Computed values

## Fr2PoI4Br2 in I4/mmm
r²SCAN results
calculated band gap: 1.97 eV

## tetragonal copper iron diselenide in P-42m
r²SCAN results
calculated band gap: 0.58 eV

## rhombohedral Ge2STe in R3m, (11-20) facet, 6.0 Å film
GLLB-SC results
calculated band gap: 1.01 eV

## matlockite-type bismuthyl iodide
HSE results
calculated band gap: 2.28 eV
experiment: band gap 1.7 eV (matlockite, indirect, approximate value)

## monoclinic tellurium(IV) oxide in P2_1/c
HSE results
calculated band gap: 4.11 eV
experiment: TeO2 (amorphous): optical gap 3.79 eV (bulk glass)

## rhombohedral lithium metaniobate in R3c, at 4 GPa
GGA-PBEsol results
calculated band gap: 3.52 eV
experiment: LiNbO3 (trigonal, R3c) at ambient pressure: band gap 4.0 eV

## tetragonal Sr2NaSbO in P4/mmm
G0W0 with spin-orbit coupling results
calculated band gap: 1.45 eV

## monoclinic As2O2Cl6 in C2/m
r²SCAN+rVV10 results
calculated band gap: 2.76 eV

## triclinic Rb2I6BrCl in P1
HSE results
calculated band gap: 2.53 eV

## CdZnSe2 in R3m
HSE results
calculated band gap: 1.78 eV
experiment: CdZnSe2 (alloy, F-43m): band gap 2.1 eV (experimental value quoted from Adachi's 2009 compilation)

## InAlN2 in R3m
r²SCAN+rVV10 results
calculated band gap: 1.20 eV
experiment: Al0.5In0.5N (alloy, wurtzite, P63mc): optical gap 2.56 eV (film, sputtered on sapphire, degenerate n-type 10^20-10^21 cm-3, Burstein-Moss shifted)

## ZnSe2O5 in C2/c, on the lattice of CdSe2O5
mBJ results
calculated band gap: 4.25 eV